Li2Ca2Si2O7 [P6_122, hexagonal] by r²SCAN → V/N 11.8 Å3/atom; vs lab value: volume 11.90 Å³/atom (295 K, diffraction)
SnS2/Bi2Te2Se vdW heterojunction by r²SCAN+rVV10 → interlayer binding energy 13.03 meV Å⁻², interfacial distance 3.502 Å, interface dipole 0.096 eV
Co3Si [P6_3/mmc, hexagonal], Mg_Co, sublattice concentration 1/18 by HSE → density of states within about 0.4 eV of the Fermi energy 0.385 states/eV per atom
Li15Ge4 [I-43d] by r²SCAN → superconducting pairing gap 0.14 meV, superconducting gap spread 14 %, London magnetic penetration depth 140 nm, coherence length 220 nm, electronic specific heat coefficient γ including electron-phonon enhancement 26 mJ/(K² mol of formula units), Fermi-level density of states g(E_F) summed over spin 0.40 per eV per atom
EuNiGe3 [I4mm] by HSE → total magnetic moment per atom 1.39 μB/atom; vs lab value: saturation moment per atom 1.4 μB (BaNiSn3-type tetragonal, single crystal, in a saturating field, 1.8 K, single-crystal magnetisation)
chalcopyrite LiAlTe2, Al_Te by r²SCAN+rVV10 with HSE06 band edges (remark: further charges may be stable) → zero-phonon line for electron capture in charge state +1 1.72 eV, relaxation energy E_rel (electron capture, initial charge +1) 0.59 eV, mean energy of the phonons coupled to electron capture by a center of charge +1 21 meV, classical barrier for nonradiative electron capture in the +1 charge state 0.53 eV, luminescence band maximum for radiative capture of an electron by the defect with charge +1 1.12 eV, 300 K emission peak width (FWHM) for capture of a CBM electron by the +1 charge state 0.42 eV
Mg2Ru5P3 [Cmc2_1, orthorhombic] by r²SCAN → mean Mg Bader volume 5.2 Å3, mean Ru Bader volume 16.7 Å3, mean P Bader volume 14.6 Å3
LaScAu4Al2 [R-3m, rhombohedral] by r²SCAN → hyperbolic spectral bandwidth Δ(ħω) 0.00 eV, average interband dielectric loss factor ε″ over the 800–2500 nm band 37
Zr2Ni2AlSb [I-42d, tetragonal], evaluated at temperature T = 300 K by r²SCAN → lattice contribution to the thermal conductivity along a within one grain of size 100 nm 7.3 W/(m K), b-axis κ_ph within one 100 nm crystallite 7.3 W/(m K), lattice thermal conductivity along the c axis within a single 100 nm grain 6.5 W/(m K)
RbNaRe2O8 [C2/m, monoclinic] by r²SCAN shifted to the HSE06 gap → direct absorption onset at α = 1 μm⁻¹ 5.87 eV, calculated absorption edge offset above E_g 0.05 eV, direct absorption onset at α = 10 μm⁻¹ 5.90 eV, α_dir(589 nm) 0.00 per μm, η_max of an ideal 0.5 μm thick solar cell (direct transitions only) 0.0 %
SrSe(100) on ScPdSb(100) by r²SCAN+rVV10 with HSE06 band edges → valence band lineup (SrSe measured from ScPdSb) -2.87 eV, conduction band lineup (SrSe measured from ScPdSb) -0.332 eV
LaZnGa [P6_3/mmc, hexagonal] by r²SCAN → volume-normalized absorption cross section of a small nanosphere in water (400–700 nm) 19 μm²/μm³, volume-normalized absorption cross section of a small nanosphere in water (700–1350 nm) 6.4 μm²/μm³
Ba4Ag4Si2Te9 [Pbam], neutral Ag vacancy, site 4g at 0.23 0.12 0, Ag-rich by r²SCAN+rVV10 → defect formation energy (no ionic relaxation) 0.14 eV
MgAg2Al [Fm-3m, cubic] by r²SCAN → unscreened Drude plasma energy 7.62 eV, lowest bulk plasmon energy 8.98 eV, percentage of solar radiation absorbed by an opaque slab 30 %, visible light transmittance of a 10 nm film 14 %, average interband dielectric loss factor ε″ over the 800–2500 nm band 7.1
In2SnGeP4 [Fmm2, orthorhombic] by r²SCAN → shear elastic modulus 32.6 GPa, Young's modulus 82.1 GPa, Poisson's ratio 0.26, density 4.69 g cm⁻³, modulus of hydrostatic compression 51.0 GPa, Ranganathan–Ostoja-Starzewski anisotropy index 1.4
RbICl2 [R-3m, rhombohedral] by r²SCAN+rVV10 shifted to the HSE06 gap → static refractive index n(0) 1.93, electronic part of the relative permittivity (ε_el) 3.73, refractive index at 589 nm 2.00, long-wavelength Δn 0.667, Δn(589 nm) 0.781, direct absorption onset at α = 1 μm⁻¹ 3.50 eV
MgNiF5 [P2_1/c, monoclinic], evaluated at temperature T = 600 K by r²SCAN+U → 50% thermal conductivity accumulation frequency at 100 nm grain size 66 cm-1, 90% thermal conductivity accumulation frequency at 100 nm grain size 255 cm-1
Sr6SnSi2 [Immm] by r²SCAN → per-atom electron population of the occupied Sn(5s) states 1.8, Sn 5s-band center vs. E_F (occupied states) -6.84 eV, per-atom electron population of the occupied Sn(5p) states 4.1, Sn 5p-band center vs. E_F (occupied states) -1.44 eV, per-atom electron population of the occupied Si(3p) states 4.0, Si 3p-band center vs. E_F (occupied states) -1.51 eV
WTe2 on PtSe2 by HSE06 with r²SCAN's spin-orbit shift → calculated band gap of PtSe2 1.74 eV, calculated band gap of WTe2 1.14 eV
InAl2N3 [Cmc2_1, orthorhombic] by r²SCAN → square of the largest thickness-shear coupling factor k 6.7 %, largest effective transverse piezoelectric coefficient of a clamped film 1.09 C m⁻², energy-harvesting figure of merit FOM_max 11.5 GPa
Cu2MgSe2 [Pnnm, orthorhombic] by r²SCAN → bulk-to-shear modulus ratio 2.49, P-wave velocity V_P 4.57 km s⁻¹, transverse speed of sound 2.34 km s⁻¹, average elastic wave velocity v_m 2.62 km s⁻¹, Debye temperature θ_D 297 K, glass limit of κ_lat 0.75 W/(m K)
Tb2Ir2Hg [C2/c], neutral Tb vacancy by r²SCAN (remark: 4f moments left out) → M_tot(with vacancy) − M_tot(pristine) 0.00 μB
Ba2Pt5B4 [C2/m, monoclinic] by r²SCAN → DOS at the Fermi level 0.20 per eV per atom
Mg8InBi6 [R-3] by r²SCAN+rVV10 → unscreened Drude plasma energy 1.91 eV, lowest bare plasma energy over all polarisations 1.47 eV, lowest bulk plasmon energy 12.80 eV, percentage of solar radiation absorbed by an opaque slab 54 %, visible light transmittance of a 10 nm film 18 %, hyperbolic spectral bandwidth Δ(ħω) 0.00 eV